{"formula": "TmZr2Te3", "sg": "P-62m", "case": "element: Te", "xc": "a learned potential, harmonic, at constant volume, on a structure that the potential relaxed and DFT didn't", "harmonic heat capacity at 298 K by a learned potential [J/(mol K)]": 144.0}
{"formula": "WNi2Pt6", "sg": "C2/m, no. 12", "xc": "r²SCAN", "energy above hull [meV/atom]": 30, "cohesive energy [eV/atom]": 5.89, "states at Fermi level [per eV per atom]": 0.82, "unenhanced Sommerfeld coefficient [mJ/(mol K²)]": 17.37, "density [g/cm³]": 19.02, "formation energy with spin-orbit coupling [eV/atom]": -0.171}
{"formula": "LaFeSi3", "sg": "I4mm, no. 107", "case": "under uniaxial strain of -4.5% in the [110] direction", "xc": "PBEsol+DMFT", "electronic heat capacity coefficient γ [mJ/(mol K²)]": 5.860}
{"formula": "K2PdTe2", "sg": "Immm", "xc": "r²SCAN, harmonic", "ratio of the lowest phonon gap's upper edge to its lower (1 if there is no gap) by r2SCAN": 1.19, "zero-point energy by r2SCAN [meV per atom]": 19.3, "vibrational entropy at 298 K by r2SCAN [J/(mol K)]": 225.5}
{"formula": "CeFe9Si4", "sg": "I4/mcm", "xc": "r²SCAN", "energy above hull [meV/atom]": 19, "cohesive energy [eV/atom]": 4.91, "states at Fermi level [per eV per atom]": 0.76, "unenhanced Sommerfeld coefficient [mJ/(mol K²)]": 25.2, "density [g/cm³]": 6.77}
{"formula": "NpFe4Al8", "sg": "I4/mmm, no. 139", "measured": "Sommerfeld coefficient 183 mJ/(mol K²) (from the specific heat, on a polycrystal)", "xc": "r²SCAN", "energy above hull [meV/atom]": 0.0, "cohesive energy [eV/atom]": 4.31, "states at Fermi level [per eV per atom]": 0.45, "unenhanced Sommerfeld coefficient [mJ/(mol K²)]": 13.9, "density [g/cm³]": 5.88, "formation energy with spin-orbit coupling [eV/atom]": -0.330}
{"formula": "(10-10) FeAl6Si2 surface", "sg": "P-62m, no. 189", "case": "17.3 Å slab", "xc": "PBEsol+DMFT", "electronic heat capacity coefficient γ [mJ/(mol K²)]": 6.921}
{"formula": "BaMn2Am2O7", "sg": "I4/mmm, no. 139", "xc": "r²SCAN+U", "energy above hull [meV/atom]": 59, "states at Fermi level [per eV per atom]": 0.23, "unenhanced Sommerfeld coefficient [mJ/(mol K²)]": 6.4, "density [g/cm³]": 9.05, "formation energy with spin-orbit coupling [eV/atom]": -2.777}
{"formula": "In16Sn12Bi", "sg": "Cm, no. 8", "xc": "r²SCAN", "cohesive energy [eV/atom]": 2.67, "states at Fermi level [per eV per atom]": 0.42, "unenhanced Sommerfeld coefficient [mJ/(mol K²)]": 28.7, "density [g/cm³]": 6.92, "formation energy with spin-orbit coupling [eV/atom]": 0.085}
{"formula": "La5Rh3Al2", "sg": "I2_13, no. 199", "xc": "r²SCAN", "energy above hull [meV/atom]": 0.0, "cohesive energy [eV/atom]": 5.03, "states at Fermi level [per eV per atom]": 0.98, "unenhanced Sommerfeld coefficient [mJ/(mol K²)]": 23.1, "density [g/cm³]": 6.96}
{"formula": "PdPtTeO6", "sg": "P-31c, no. 163", "xc": "r²SCAN", "vibrational entropy (50 K) [J/(mol K)]": 9.9, "vibrational entropy (100 K) [J/(mol K)]": 39.6, "vibrational entropy (200 K) [J/(mol K)]": 104.4, "vibrational entropy (298 K) [J/(mol K)]": 162.0, "vibrational entropy (600 K) [J/(mol K)]": 294.3, "vibrational entropy (1000 K) [J/(mol K)]": 403.2}
{"formula": "Ba4Cu3O6Se", "sg": "Im-3m, no. 229", "xc": "r²SCAN", "energy above hull [meV/atom]": 9, "cohesive energy [eV/atom]": 4.75, "states at Fermi level [per eV per atom]": 0.16, "unenhanced Sommerfeld coefficient [mJ/(mol K²)]": 5.2, "density [g/cm³]": 6.29}
{"formula": "melt-quenched amorphous Hf–Al–Ta–O (19.6 at.% Hf, 8.4 at.% Al, 5.7 at.% Ta and 66.2 at.% O)", "xc": "r²SCAN+rVV10", "remark": "a learned potential made the glass", "vibrational entropy at 300 K [k_B per atom]": 2.24, "zero-point energy [meV/atom]": 73.6}
{"formula": "ordered Sn2Se0.5S2.5", "sg": "C2/m, no. 12", "xc": "r²SCAN+rVV10", "isochoric heat capacity (50 K) [J/(mol K)]": 43.0, "isochoric heat capacity (100 K) [J/(mol K)]": 83.0, "isochoric heat capacity (200 K) [J/(mol K)]": 110.5, "isochoric heat capacity (298 K) [J/(mol K)]": 118.0, "isochoric heat capacity (600 K) [J/(mol K)]": 123.0, "isochoric heat capacity (1000 K) [J/(mol K)]": 124.0}
{"formula": "La6Ag2Zn", "sg": "P-3m1, no. 164", "xc": "r²SCAN", "energy above hull [meV/atom]": 59, "cohesive energy [eV/atom]": 3.56, "states at Fermi level [per eV per atom]": 0.95, "unenhanced Sommerfeld coefficient [mJ/(mol K²)]": 20.16, "density [g/cm³]": 6.74}
{"formula": "alpha-Ti3O5", "case": "double counting: following, bands: r2scan, kelvin: 600", "xc": "r²SCAN+DMFT at 600 K", "magnetic ions' share of the states at the poorer edge of the gap by DMFT, taken as 0 if there is no gap or a wide band sets it [%]": 0.00, "electronic heat capacity coefficient by DMFT [mJ/(mol K²)]": 44.8}